According to r2SCAN+rVV10, averaged at 300 K, tetragonal Cl2 Se1 Tl4 [I-42d, no. 122] has a mean hole mass of 0.85 mₑ.

According to r2SCAN, hexagonal B2 Mg2 Pd1 [P-6m2, no. 187] has a logarithmic mean energy of the phonons that couple in r2SCAN of 40.6 meV, a London penetration depth without defects in r2SCAN of 42 nm, a coherence length without defects in r2SCAN of 345 nm, a spread of the superconducting gap over the Fermi surface in r2SCAN of 364 % and a product of λ and the phonons' mean square energy in r2SCAN of 1655 meV².

At the r2SCAN level, Pt7Cu [Fm-3m] shows a density of 19.96 g/cm³, a cohesive energy of 5.54 eV/atom and a states at Fermi level of 1.16 per eV per atom. In the lab, Pt7Cu (Fm-3m) shows a density of 19.958 g/cm³ (kitagohaite, Ca7Ge type, calculated from X-ray cell).

At the r2SCAN level, tetragonal As1 In5 Rb2 [P4/nmm, no. 129] shows a magnetic moment of 0.00 μB/atom.

According to HSE06, rhombohedral MgCN2 (magnesium cyanamide) [R-3m, no. 166] has a static dielectric constant of 8.6.

According to PET-OMAD-S (machine-learned potential), zinc blende boron arsenide has a volume of 13.6 Å³/atom. As measured, it has a volume of 13.63 Å³/atom (diffraction).

At the LAK level, cubic AlN (aluminum nitride) [Fm-3m, no. 225] shows a calculated band gap of 5.79 eV. Measurements on AlN (adamantine, P63mc) find a band gap of 6.2 eV (300 K).

At the r2SCAN level, cubic Al1 V3 [Pm-3m, no. 221] shows a density of 5.41 g/cm³, a cohesive energy of 4.52 eV/atom and a states at Fermi level of 1.18 per eV per atom.